First-principles data

crystal & space group & system & theory & remark & result & experimental value \\
\hline
MgCu₂Ag & P3m1 & - & r2SCAN & - & calculated band gap 0.00 eV & - \\
V₅W₄Zn & P4/mmm & - & r2SCAN & - & mean Bader basin volume V_Bader of V 10.5 Å³; mean Bader basin volume V_Bader of W 18.9 Å³; mean Bader basin volume V_Bader of Zn 15.3 Å³ & - \\
galena (PbS) & Fm-3m & Fe on Pb's site & r²SCAN+rVV10 with HSE06 band edges & - & ZPL position for hole capture by a center of charge 0 0.41 eV; structural relaxation energy after a defect of charge 0 captures a hole 0.30 eV; mean phonon energy of the q → q + 1 hole-capture transition with q = 0 25 meV; lower bound on the Huang–Rhys factor S for hole capture in charge state 0 12.0; classical hole capture barrier (q = 0) 0.01 eV & - \\
cadmium telluride/Hg₀.₄₃₇₅Cd₀.₃₁₂₅Mg₀.₂₅Se₀.₁₂₅Te₀.₈₇₅ (substrate: CdTe(110)) & - & - & HSE06 + spin-orbit coupling & - & electron barrier from CdTe into Hg₀.₄₃₇₅Cd₀.₃₁₂₅Mg₀.₂₅Se₀.₁₂₅Te₀.₈₇₅ -0.472 eV; hole barrier from CdTe into Hg₀.₄₃₇₅Cd₀.₃₁₂₅Mg₀.₂₅Se₀.₁₂₅Te₀.₈₇₅ -0.031 eV; calculated band gap of CdTe 1.266 eV; calculated band gap of Hg₀.₄₃₇₅Cd₀.₃₁₂₅Mg₀.₂₅Se₀.₁₂₅Te₀.₈₇₅ 0.764 eV & - \\
Mg₂TaMoO₆ & P2₁/m & - & r²SCAN+U & - & net magnetic moment μ 0.00 Bohr magnetons per atom & - \\
CoTi2S4 & C2/m & - & PBEsol+DMFT at 600 K with a fixed double counting, paramagnetic & - & E_g (DMFT, paramagnetic) 0.0 eV; highest DMFT-calculated instantaneous local moment along the quantization axis 1.77 μ_B; DMFT persistent local moment 1.40 μ_B & - \\
Sc₃AsTe₂ & C2/m & - & r²SCAN+rVV10 & - & formation energy per atom -1.45 eV atom⁻¹ & - \\
orthorhombic Cu₂GeSe₃ & Imm2 & - & vdW-DF2 & - & cell volume per atom 24.9 Å³/atom & Cu2GeSe3 (Cc): volume 21.48 Å³/atom (293 K, diffraction) \\
Ca₅Au₂N₄ & P4/ncc & - & r²SCAN + spin-orbit coupling & - & spin splitting of the valence band 0.00 meV; spin-splitting coefficient α_VB 0.00 eV Å; conduction-band spin splitting 0.00 meV; conduction-band spin-splitting coefficient α 0.00 eV Å & - \\
BaLaPd₁₀ & Pmmm & - & r2SCAN & - & occupation n_4d per Pd atom 9.3; palladium 4d band centre (filled states only, Fermi level at zero) -2.49 eV & - \\
NaPaBr4 & C2/m & - & r²SCAN+rVV10 & - & nearest-neighbour bond length d(Pa–Br) 2.85 Å; nearest-neighbour bond length d(Na–Br) 2.89 Å & - \\
Mg₈Pd₂Zn (100) surface & C2/m & terminated by half a plane of Mg, with Zn beneath and, on the other side, terminated by half a plane of Mg, with Mg and Mg beneath & r2SCAN & - & surface energy γ̄ (mean of top and bottom surfaces) 0.96 J/m^2; mean tensile surface stress τ (in-plane average) 0.7 N/m & - \\
Ca3Ni2Si4 & C2/m & - & r2SCAN & - & C11 114 GPa; C12 51.5 GPa; C13 54.2 GPa; C22 165 GPa; C23 60.3 GPa; C33 132 GPa & - \\
Mg2InSbTe2 & R3m & - & G0W0@r²SCAN & or more & hole mass m_h at the G_0W_0 level (max. over directions) 50 m0 & - \\
LaMn₂GeC & Cmcm & - & r2SCAN & - & bulk modulus 87 GPa & - \\
PtIn7GeO8 & F-43m & - & r2SCAN & has imaginary modes & lowest phonon frequency ω_min (imaginary shown as negative) -328 1/cm & - \\
defect chalcopyrite CdGa2Te4 & I-4 & electrons & HSE06 + spin-orbit coupling & - & absolute Seebeck coefficient S(T = 300 K) at doping level N = 1e+18 cm⁻³ -447 μV/K; absolute Seebeck coefficient S(T = 300 K) at doping level N = 1e+19 cm⁻³ -256 μV/K; absolute Seebeck coefficient S(T = 300 K) at doping level N = 1e+20 cm⁻³ -105 μV/K; absolute Seebeck coefficient S(T = 300 K) at doping level N = 1e+21 cm⁻³ -45 μV/K & - \\
FeRh₂Pt₈ & C2/m & - & r2SCAN & - & free-carrier plasma frequency 4.36 eV; v_F,rms 3.27 ×10⁵ m/s; bulk resistivity × electron mean free path 10.1 ×10⁻¹⁶ Ω m²; minimum unscreened plasma frequency 3.86 eV; largest principal value of ω_p 4.88 eV; ρ_0λ along the best axis 8.09 ×10⁻¹⁶ Ω m² & - \\
film of cadmium telluride (110) on germanium monosulfide (001) & - & - & r²SCAN+rVV10 & - & separation work 0.21 J/m^2; shortest interatomic distance across the interface 2.65 Å; interface dipole 0.04 eV & - \\
Mo3Co3Al2 & R32 & - & PBEsol & - & lowest optical phonon frequency at Γ (imaginary shown as negative) 77.10 1/cm & - \\
CuAlBr₄ & P-42c & - & DD-r²SCANH with spin-orbit coupling & - & DD-r²SCANH direct–fundamental gap difference E_g,dir − E_g 0.09 eV & - \\
K₂LiRhCl₆ & P-3m1 & - & r²SCAN+rVV10 & has imaginary modes & lowest phonon frequency ω_min (imaginary shown as negative) -13 1/cm; phonon cut-off frequency ν_max 393 1/cm; highest longitudinal-optic mode frequency at the Brillouin zone centre 393 1/cm & - \\
Tl₂MnF₄ & I4/mmm & - & r²SCAN + spin-orbit coupling & - & magnetic anisotropy constant K 0.11 MJ/m³; magnetic anisotropy energy (MAE) 0.087 meV per magnetic atom & - \\
Si₂H₂Cl₄ & P2₁/c & - & r²SCAN+rVV10 & - & shortest H–neighbor distance in the first coordination shell 1.475 Å; longest H–X distance (X = first-shell neighbor) 1.475 Å & - \\
Sr₂SnSe₄ & P2₁/c & - & r²SCAN+rVV10 & - & m_e* (DOS) 0.32 m0; effective DOS N_c (T = 300 K) 4.6e+18 per cm³; gap to the next-higher conduction band 0.10 eV; effective hole mass 1.9 m0; m*_DOS,h 1.5 m0; N_V (300 K) 4.8e+19 per cm³ & - \\
Zr₄Ta₂Al₃C₃ & C2/c & - & r2SCAN & - & calculated band gap 0.00 eV & - \\
LaRhPd₄ & Cmmm & - & r2SCAN & - & interband ε_2 at 3 eV 14; interband ε_2 at 5 eV 7.7 & - \\
TlEuBr3 & Cmcm & - & r²SCAN+rVV10 & - & calculated minimum direct energy gap 0.64 eV; calculated fundamental gap including spin–orbit effects 0.22 eV & - \\
Ca2Nb2O7 & Fd-3m & holes & r²SCAN + spin-orbit coupling & - & maximum PF/τ at 300 K 15 ×10¹⁰ W/(m K² s); maximum PF/τ at 600 K 24 ×10¹⁰ W/(m K² s); maximum PF/τ at 900 K 25 ×10¹⁰ W/(m K² s) & - \\
Ca3SbAs & Pnma & - & r²SCAN+rVV10 & - & cell volume per atom 31.6 Å³/atom & - \\
LiPuO₄ & P2₁/c & - & r²SCAN shifted to the HSE06 gap & - & n_∞ 2.18; optical dielectric constant 4.74; n at 589 nm 2.28; optical birefringence (λ → ∞) 0.251; optical anisotropy Δn (589 nm) 0.301; ν_d 13 & - \\
CaGeO₃ perovskite & Pnma & - & r2SCAN & - & formation energy per atom -2.47 eV atom⁻¹ & CaGeO3 (P-1): formation enthalpy -1280 kJ/mol (298 K, thermochemical tables) \\